Computed values

Q: What does DFT (r2SCAN) give for AgInAl₅ (P4/mmm) (cell parameters taken from AgInGa₅)?
A: The mean nearest-neighbor separation is 2.873 Å and the mean distance between the Al site and its first-shell neighbors is 2.886 Å.

Task: estimate the DFT-PBEsol result for copper on the nickel site in MgTiNi₂Sb₂ (I-42d) (1 out of 8) (remark: doubtful: it relaxed to a cell whose proportions differ from the given one's by over 8%).
Answer: computed largest energy gap near the Fermi level 0.309 eV and computed highest occupied to lowest unoccupied eigenvalue gap 0.000 eV
Experimentally, undoped MgTiNi2Sb2 (alloy, F-43m) has a band gap of 0.22 eV (thermal activation of electrical conductivity).

Task: estimate the r2SCAN+rVV10 result for C₄H₂O₃ (P2₁2₁2₁).
Answer: average C vibrational frequency ωav 879 cm⁻¹, average H vibrational frequency ωav 1628 cm⁻¹ and average O vibrational frequency ωav 509 cm⁻¹

Task: estimate the DFT (r2SCAN) result for SmZrF₇ (P2₁/c) (temperature: 300 K).
Answer: lattice thermal conductivity κL in the a direction 1.6 W m⁻¹ K⁻¹, lattice thermal conductivity κl in the b direction 1.8 W m⁻¹ K⁻¹ and κL,c 1.8 W m⁻¹ K⁻¹

Task: estimate the PBEsol+DMFT result for TiMnCo6 (P4/mmm).
Answer: highest long-lived on-site d-electron moment in the paramagnetic (PM) phase 2.842 μB and maximum instantaneous local moment of a d shell 3.248 μB

Q: What does DFT (r2SCAN) give for CuZn2AlS4 (I-42m)?
A: The average QTAIM charge of Cu is 0.53 e, the average QTAIM charge of Zn is 0.96 e, the average QTAIM charge of Al is 2.34 e and the average QTAIM charge of S is -1.20 e.

Task: estimate the r2SCAN+rVV10 result for the (100) surface of C₈HN₄O₂Rb (P2₁/c) (terminated by a half layer of OH over a half layer of RbCN₂, a half layer of CN, a half layer of C, a half layer of CO, a half layer of CN, a half layer of C, a half layer of C, a half layer of CN, a half layer of CO, a half layer of C, a half layer of CN, a half layer of RbCN₂, a half layer of OH and OH, from the bulk band edges).
Answer: surface electron affinity 3.96 eV

Q: What does r2SCAN+rVV10 give for Ba₃Ca₂Sb₄ (C2/m)?
A: The average QTAIM charge of Ba is 1.30 e, the average QTAIM charge of Ca is 1.36 e and the average QTAIM charge of Sb is -1.66 e.

Task: estimate the HSE06, as a correction to r2SCAN+rVV10 result for the (114) surface of CuGa₃As₂Se₂ (P-4m2).
Answer: E_vac − E_VBM (HSE06) 5.26 eV and surface EA (HSE06) 4.10 eV

Task: estimate the DFT (r2SCAN) result for a neutral vacancy on the strontium sublattice in SrPdAg₄ (P-6m2) (36-atom supercell).
Answer: average outward relaxation of the first-neighbor shell around the defect -0.049 Å and largest displacement magnitude among host-lattice atoms 0.363 Å

Q: What does DFT (r2SCAN) give for Mg₃Pt₂Ga₃ (Cmcm)?
A: The average QTAIM atomic volume of Mg is 6.5 Å³, the average QTAIM atomic volume of Pt is 30.7 Å³ and the average QTAIM atomic volume of Ga is 20.6 Å³.

Task: estimate the DFT (r2SCAN) result for A15 W3Si (Pm-3n).
Answer: RMS Fermi speed 0.74 ×10⁶ m/s, electron–phonon coupling-weighted log-average phonon energy ħω_log 18 meV, Allen–Dynes root-mean-square phonon frequency ω2 21 meV, Eliashberg function moment 2∫ω α²F(ω) dω 200 meV², energy below which phonons contribute 50% of the EPC constant λ 17 meV and ħω_max 41 meV

Task: estimate the DFT (r2SCAN) result for Zr₂Pt₃Pd₃ (Pmmm).
Answer: volumetric mass density 13.97 g/cm^3, mean nearest-neighbor separation 2.826 Å, unit-cell edge length a 4.013 Å, length of lattice vector b 4.037 Å, unit-cell edge length c 7.973 Å and ⟨dNN⟩ (Zr site, 12-fold coordination) 2.837 Å

Q: What does r2SCAN+U give for rutile-type vanadium difluoride (remark: without LO-TO splitting)?
A: The highest Γ-point phonon frequency is 497 cm⁻¹.

Q: What does DFT (r2SCAN) give for beta-NaFeO2-type lithium gallium diselenide (temperature: 600 K)?
A: The lattice thermal conductivity κL is 3.4 W m⁻¹ K⁻¹, the monoisotopic lattice thermal conductivity is 3.4 W m⁻¹ K⁻¹, the κ_lat (grain size 100 nm) is 2.1 W m⁻¹ K⁻¹, the lattice contribution to the thermal diffusivity is 2.0 mm²/s, the CV/V is 1.72 MJ/(m³ K) and the anharmonic phonon linewidth as a percentage of phonon frequency (weighted by heat capacity) is 3.3.

Q: What does hybrid DFT (HSE06) give for magnesium silicon arsenide (C222)?
A: The computed smallest direct gap is 1.58 eV.
Measurements on MgSiAs2 (I-42d) find an optical gap of 1.83 eV (at an unstated temperature).

Q: What does r2SCAN+rVV10 shifted to the HSE06 gap give for Cs2Pt3US6 (Fmmm)?
A: The long-wavelength refractive index is 2.45, the clamped-ion dielectric permittivity ε(∞) is 5.98, the real part of the complex refractive index at 589 nm is 2.66, the zero-frequency electronic birefringence Δn(0) is 0.234, the optical birefringence at 589 nm is 0.410 and the direct absorption onset at α = 1 μm⁻¹ is 2.19 eV.

Task: estimate the PET-MAD-S 1.6 (machine-learned potential) result for BaMgSF₂ (P4mm).
Answer: lowest Γ-point phonon frequency excluding acoustic modes (imaginary reported as negative) 113.3 cm⁻¹, direction-averaged lattice contribution to the thermal conductivity at 300 K 2.713 W m⁻¹ K⁻¹, κL perpendicular to c at 300 K 2.982 W m⁻¹ K⁻¹, κL,c(300 K) 2.175 W m⁻¹ K⁻¹ and Tr(κL)/3 at 300 K with zero isotopic mass variance 2.720 W m⁻¹ K⁻¹

Q: What does DFT-PBEsol give for Al₃GaSb₂Bi₂ (Fmm2) (uniaxially strained by -3% along [010])?
A: The lowest Γ-point phonon frequency excluding acoustic modes (imaginary reported as negative) is 44.20 cm⁻¹.

Task: estimate the DFT (r2SCAN) result for barium gallate (Cc) (temperature: 600 K).
Answer: lattice thermal conductivity κL 1.5 W m⁻¹ K⁻¹, monoisotopic lattice thermal conductivity 1.5 W m⁻¹ K⁻¹, κ_lat (grain size 100 nm) 1.2 W m⁻¹ K⁻¹, lattice contribution to the thermal diffusivity 0.61 mm²/s, CV/V 2.37 MJ/(m³ K) and anharmonic phonon linewidth as a percentage of phonon frequency (weighted by heat capacity) 4.3

Q: What does MACE-MPA-0+D3(BJ) (machine-learned potential) give for Ga2In6Sb5PAs2 (Cm)?
A: The volume per atom is 30.5 A^3/atom.

Task: estimate the r2SCAN with HSE06 band edges result for Co on Zr's site in Ba7Zr(BO3)6 (R-3).
Answer: zero-phonon line (ZPL) for electron capture at q = -1 3.23 eV, relaxation energy for electron capture in charge state -1 1.02 eV, avg. phonon energy (e⁻ capture at q = -1) 84 meV, lower bound on the electron–phonon coupling strength (Huang–Rhys S) for electron capture at defect charge -1 12.2, classical ΔEb for nonradiative electron capture at charge -1 1.20 eV and emission peak energy for radiative electron capture in charge state -1 2.21 eV

Q: What does DFT (r2SCAN) give for Pt₂Sn₃ (P6₃/mmc) (temperature: 300 K)?
A: The median free path ℓ of the phonons that carry heat is 13 nm, the median group velocity of heat-carrying phonons is 1.6 km/s and the median phonon scattering time for heat-carrying modes is 5.9 ps.

Task: estimate the mBEEF result for ZnTe (F-43m) (-1.5% biaxial strain in the (001) plane).
Answer: computed direct gap Eg,dir 1.674 eV
When unstrained ZnTe (F-43m) is measured, the band gap is 2.3 eV (bulk).